First-principles data

Ag2PSe3 [P212121], H_i, growth conditions most conducive to defect formation | r2SCAN with HSE06 band edges (remark: further charges may be stable) | formation energy with Fermi level in mid gap 1.50 eV
Sc2ZrCu3 intermetallic [P4/mmm] | r2SCAN | largest spin moment within a sphere 0.40 μB
ordered Si1.5Ge0.5C(010) surface [Cm], 9.3 Å thick film | r2SCAN | density of states within about 0.2 eV of the Fermi level 0.217 states/eV per atom
ZnCr2Se4 [Fd-3m] | r2SCAN+D4 | spin moment of Cr 2.90 μB; vs measured: ordered moment 3.04 μB (for Cr, at 1.5 K, by neutron diffraction, on a powder)
Co2NiGe2 (cobalt nickel germanide) [Pmma] | r2SCAN | mean Bader basin volume (Co) 10.8 Å³ | mean Bader basin volume (Ni) 11.4 Å³ | mean Bader basin volume (Ge) 14.2 Å³
Sc5Mg2Fe2 intermetallic [Cmce] | r2SCAN | site moments (Fe) 2.03 μB
ordered CdTe0.5Se0.5(100) surface [P-4m2], top layer CdTe, then CdSe, from the bulk band edges | HSE06 | surface ionization energy 5.93 eV
scheelite-type LuPO4 | r2SCAN | electrons per atom (filled shells, Lu 5d) 1.1 | band centre from the valence band top (filled shells, Lu 5d) -3.79 eV | electrons per atom (filled shells, Lu 4f) 14 | band centre from the valence band top (filled shells, Lu 4f) -2.03 eV | electrons per atom (filled shells, P 3p) 1.0 | band centre from the valence band top (filled shells, P 3p) -5.40 eV
NbMn2C2 [R-3m] | r2SCAN | formation energy -0.23 eV/atom
InGa3BAs5 [R3m], at 4 GPa | PBEsol (remark: doubtful: the average over energy may be far from the value at the Fermi level itself, and can even change the other way) | density of states within about 0.2 eV of the Fermi level 0.036 states/eV per atom
LiLa2AuO2Se2 [P-4m2] | PBEsol+D3 | lowest optical phonon at the zone centre (negative if imaginary) 40.17 cm⁻¹
HoPtSb (holmium platinum antimonide) [F-43m], CB electrons | r2SCAN + spin-orbit coupling (remark: The undoped crystal's own electrons and holes change the coefficient by 10 μV/K or more up to 10¹⁸ per cm³ at 600 K and up to 10¹⁹ at 900 K, and the second set's often at heavier doping and lower temperature too. Those values hang on the gap, and on giving electrons and holes the same relaxation time. In the DFT code and without spin-orbit coupling, HSE06 gives these bands a gap of 0.74 eV) | Seebeck coefficient at 900 K (doping 1e+18 per cm³) -3 μV/K | Seebeck coefficient at 900 K (doping 1e+19 per cm³) -174 μV/K | Seebeck coefficient at 900 K (doping 1e+20 per cm³) -286 μV/K | Seebeck coefficient at 900 K (doping 1e+21 per cm³) -165 μV/K
chalcopyrite-type CuPN2 | AFQMC on cohesion (with the RPA's size correction) | cohesive energy by AFQMC 4.495 eV per atom | share of the cohesive energy that comes from correlation 54 %
SrSi2-type BaSi2, p-type conduction | HSE06 + spin-orbit coupling | Seebeck coefficient at 300 K (doping 1e+18 per cm³) 452 μV/K | Seebeck coefficient at 300 K (doping 1e+19 per cm³) 261 μV/K | Seebeck coefficient at 300 K (doping 1e+20 per cm³) 107 μV/K | Seebeck coefficient at 300 K (doping 1e+21 per cm³) 19 μV/K
PrCu4Al8 intermetallic [I4/mmm] | r2SCAN | phonon energy below which half of the resistivity at 77 K lies 16 meV
NbWB (niobium tungsten boride) [Cmcm], (100) facet, 4.9 Å thick film | SevenNet-l3i5 (machine-learned potential) | surface energy 3.90 J/m2
YPS4 [I41/acd], Zr on Y's site, site 8a at 0 0.25 0.38, in the growth that favours it most | r2SCAN with HSE06 band edges | formation energy with Fermi level at valence band top (charge +1) -0.76 eV | formation energy with Fermi level at valence band top (charge 0) 1.50 eV | formation energy with Fermi level at valence band top (charge -1) 4.06 eV | formation energy with Fermi level at valence band top (charge -2) 7.12 eV | formation energy with Fermi level at valence band top (charge -3) 9.83 eV
La4Co2Zn3 intermetallic [P2/m] | r2SCAN (remark: metallic, and in good metals electrons carry most of the heat) | bulk over shear modulus 2.20 | longitudinal sound speed 3.39 km/s | transverse sound speed 1.80 km/s | mean sound speed 2.01 km/s | Debye temperature 209 K | minimum lattice thermal conductivity 0.47 W/(m K)
Tl2ReCl6 (thallium rhenium chloride) [Fm-3m] | r2SCAN+rVV10 | electron density of states mass 1.7 m_e | effective density of conduction states at 300 K 5.5e+19 per cm³ | distance to the next conduction band of its spin 0.14 eV | hole mass 2.6 m_e | hole density of states mass 3.9 m_e | effective density of valence states at 300 K 2e+20 per cm³
NaNbF6 (sodium niobium fluoride) [R-3] | r2SCAN | mean electron effective mass 30.00 m_e
ordered Hg0.5Zn0.5NiF4 [Cmmm] | r2SCAN+U | distance to the next valence band of its spin 0.00 eV
CsCr(PO4)2 [C2/m] | r2SCAN+U | electrons per atom (filled shells, Cs 5p) 6.0 | band centre from the Fermi level (filled shells, Cs 5p) -5.42 eV | electrons per atom (filled shells, Cr 3d) 3.9 | band centre from the Fermi level (filled shells, Cr 3d) -3.63 eV | electrons per atom (filled shells, P 3p) 1.0 | band centre from the Fermi level (filled shells, P 3p) -5.07 eV
SrPd2B2C [I4/mmm] | r2SCAN | formation energy -0.43 eV/atom
As substituting for Ge or Si at the interface between Si0.5Ge0.5 and the Ge(001) substrate, impurity sheet density 1.55×10¹⁴ cm⁻² | r2SCAN (remark: the alloy is an ordered stand-in) | energy relative to the main interface site (in place of Si, in the second atomic layer of Si0.5Ge0.5) 0.08 eV | energy relative to the main interface site (in place of Si, in the interior of Si0.5Ge0.5) 0.03 eV | energy relative to the main interface site (in place of Ge, in the interior of Si0.5Ge0.5) -0.06 eV
CuBC4N4(211) surface [P-43m], top layer 2 N, then 2 C (out of 3 C), CuBCN and 2 N, from the bulk band edges | r2SCAN | surface ionization energy 7.50 eV
Mg6GeO8 [Fm-3m], V_Ge | HSE06 | transition level above valence band (-3/-4) 3.68 eV | transition level below conduction band (-3/-4) 2.51 eV
CaMnCl4 [P2/m] | LDA | net magnetic moment 0.83 μB/atom
TaRu3Ge2 (tantalum ruthenium germanide) [P4/mmm] | r2SCAN | shear modulus 78.9 GPa | Young's modulus 214 GPa | Poisson ratio 0.35 | density 12.2 g/cm³ | hydrostatic bulk modulus 244 GPa | universal anisotropy index 0.20
Cu4Zn3 [I4/mmm] | MACE-MPA-0 (machine-learned potential) | formation energy -0.06 eV/atom
ordered In0.8Ga0.2P0.2As0.8 [R3m] | r2SCAN | lowest optical phonon at the zone centre (negative if imaginary) 34.50 cm⁻¹
SrMg3Sn2 intermetallic [C2/m] | r2SCAN | electrons per atom (filled shells, Sn 5s) 1.7 | band centre from the Fermi level (filled shells, Sn 5s) -7.58 eV | electrons per atom (filled shells, Sn 5p) 4.2 | band centre from the Fermi level (filled shells, Sn 5p) -2.35 eV
ZrCu2Ga intermetallic [Fm-3m] | r2SCAN | lowest optical phonon at the zone centre (negative if imaginary) 137.8 cm⁻¹